Compound & Symmetry & System & lab value & Method & Remark & Result \\
\hline
tetragonal ScZrRuCo & P4mm, no. 99 & under biaxial strain of +1.2% in the (100) plane & - & HSE & - & average DOS within approximately ±0.2 eV of the Fermi level 0.246 states/eV per atom; Fermi-surface average of v$_F$ 5.240 10⁵ m/s; strain energy 1.985 meV atom⁻¹; direction-averaged in-plane stress σ$_{ip}$ (positive for tension) 3.278 GPa \\
hexagonal BaCaPd$_4$Sn$_2$ & P$\bar{6}$m2, no. 187 & 119Sn Mössbauer effect & - & r²SCAN & - & tin isomer shift referenced to SnO$_2$ or CaSnO$_3$ 1.66 mm/s; Sn Mössbauer ΔE$_Q$ -1.41 mm/s; electric field gradient (EFG) V$_{zz}$ at tin nuclei 17.0 ×10²¹ V/m²; η of the EFG at Sn 0.00 \\
tetragonal Mg$_3$Rh$_2$Cu & P4/mmm, no. 123 & - & - & r²SCAN & - & width of the photon-energy range with hyperbolic dispersion 0.00 eV; avg. Im ε$_{inter}$ for λ from 800 to 2500 nm 37 \\
orthorhombic MgHgCdS$_3$ & Imm2, no. 44 & - & - & r²SCAN & - & wavenumber of the lowest-lying optical phonon at the Brillouin zone centre (negative if imaginary) 32.25 cm^-1; average electronic part of the relative permittivity 5.617; isotropically averaged refractive index n(λ → ∞) 2.370 \\
orthorhombic TiHfWC$_3$ & Imm2, no. 44 & - & - & GGA-PBEsol & - & B$_0$ 303 GPa \\
monoclinic LuNbO$_4$ & P2/c, no. 13 & - & - & r²SCAN & - & electric field gradient (EFG) V$_{zz}$ at lutetium nuclei -7.96 ×10²¹ V/m²; η of the EFG at Lu 0.85; Lu NQCC (absolute value) 672 MHz; highest NQR transition frequency for Lu 133 MHz; electric field gradient (EFG) V$_{zz}$ at niobium nuclei -12.9 ×10²¹ V/m²; η of the EFG at Nb 0.09 \\
trigonal TlGaMo$_2$O$_8$ & P$\bar{3}$m1, no. 164 & - & - & r²SCAN shifted to the HSE06 gap & - & lowest photon energy with direct absorption coefficient α$_{dir}$ ≥ 1 μm⁻¹ 5.35 eV; calculated blueshift of the absorption onset from the bandgap 0.08 eV; lowest photon energy with direct absorption coefficient α$_{dir}$ ≥ 10 μm⁻¹ 5.43 eV; direct absorption coefficient at 589 nm 0.00 per μm; limiting efficiency of a 0.5-micrometre-thick solar cell based on the direct absorption spectrum 0.0 % \\
tetragonal MnRh$_4$In$_3$ & P4/mmm, no. 123 & - & - & r²SCAN & - & avg. Im ε$_{inter}$ for λ from 800 to 2500 nm 26 \\
tetragonal In$_2$Sn$_2$Bi & I4/mmm, no. 139 & - & - & r²SCAN+rVV10 & - & PDOS(E$_F$) of indium 5s orbitals per eV per atom of In 0.13; PDOS(E$_F$) of indium 5p orbitals per eV per atom of In 0.24; PDOS(E$_F$) of tin 5s orbitals per eV per atom of Sn 0.090; PDOS(E$_F$) of tin 5p orbitals per eV per atom of Sn 0.37; PDOS(E$_F$) of bismuth 6s orbitals per eV per atom of Bi 0.046; PDOS(E$_F$) of bismuth 6p orbitals per eV per atom of Bi 0.49 \\
orthorhombic Y$_7$PtS$_5$ & Cmcm, no. 63 & - & - & r²SCAN & - & plasma frequency 2.78 eV; root-mean-square Fermi velocity 3.89 ×10⁵ m/s; ρλ 26.8 ×10⁻¹⁶ Ω m²; lowest free-carrier plasma energy 2.05 eV; maximum plasma frequency 3.46 eV; resistivity × MFP along the best axis 18.4 ×10⁻¹⁶ Ω m² \\
Sr3GeO & Pnma & - & volume = 25.73 Å³/atom (diffraction) & HSE & - & cell volume per atom 25.8 Å³/atom \\
MnP-type WP & - & under biaxial strain of +1.5% in the (001) plane & - & HSE & without LO-TO splitting & highest optical phonon frequency at Γ 432 cm^-1 \\
tetragonal Rb$_2$TcBr$_5$F & I4mm, no. 107 & - & - & r²SCAN+rVV10 & - & antiferromagnetic transition temperature 9.9 K; mean-field ordering temperature 24 K; Curie–Weiss temperature -46 K; spin wave (SW) bandwidth W$_{SW}$ 6.1 meV; maximum spin wave speed c$_{max}$ 4.8 km s⁻¹ \\
tetragonal SbAsO$_4$ & I4$_1$/a, no. 88 & - & - & DFT-LDA & - & wavenumber of the lowest-lying optical phonon at the Brillouin zone centre (negative if imaginary) -37.32 cm^-1 \\
monoclinic K$_2$TiHF$_7$ & P2$_1$/m, no. 11 & - & - & HSE & - & calculated minimum direct band gap 7.22 eV; calculated E$_g$^SOC 7.21 eV \\
orthorhombic CePt$_4$P$_2$ & Pnma, no. 62 & - & - & r²SCAN & - & real relative permittivity (n² − k²) at 633 nm 3.3; imaginary part of the dielectric function at 633 nm 19 \\
W3Pt2N & P4132 & - & - & r²SCAN & - & absorption cross section per unit volume of a small sphere in water from 400 to 700 nm 8.9 μm²/μm³; absorption cross section per unit volume of a small sphere in water from 700 to 1350 nm 3.0 μm²/μm³ \\
Cu2SiTe3 & Cc & - & - & r²SCAN+rVV10 and r²SCAN & - & elastic stiffness C44 24.3 GPa; elastic stiffness C55 23.7 GPa; elastic stiffness C66 32.8 GPa; elastic stiffness C15 9.7 GPa; elastic stiffness C25 -9.6 GPa; elastic stiffness C35 0.2 GPa \\
KSbSe2 & P-1 & - & - & r²SCAN & - & formation enthalpy -0.82 eV/atom \\
monoclinic LiInCl$_4$ & C2/m, no. 12 & - & - & r²SCAN+rVV10 & - & avg. Bader charge (Li) 0.91 e; avg. Bader charge (In) 1.73 e; avg. Bader charge (Cl) -0.66 e \\
orthorhombic LaZn$_2$Sn$_2$ & Cmcm, no. 63 & - & - & r²SCAN & - & plasma frequency 4.26 eV; root-mean-square Fermi velocity 7.52 ×10⁵ m/s; ρλ 21.7 ×10⁻¹⁶ Ω m²; lowest free-carrier plasma energy 2.16 eV; maximum plasma frequency 4.99 eV; resistivity × MFP along the best axis 16.3 ×10⁻¹⁶ Ω m² \\
Cu3WO6 & Pa-3 & temperature: 300 & - & Boltzmann equation in PET-MAD, on a structure that the potential relaxed and DFT didn't & - & mean relative phonon linewidth at 300 K (BTE, machine-learning potential) 19.30 % \\
TaNb2Si6 & C222 & - & - & r²SCAN & - & G-modulus 154 GPa; Young's modulus (Y) 363 GPa; Poisson ratio (ν) 0.18; mass density 6.81 g/cm^3; B 187 GPa; universal anisotropy factor A$_U$ 0.05 \\
tetragonal CuBO$_2$ & I$\bar{4}$2d, no. 122 & Ni atom occupying a Cu lattice site (NiCu) & - & DD-RSH-CAM & - & (+/0) charge transition level above the VBM 3.25 eV; (+/0) charge transition level below the CBM 1.51 eV \\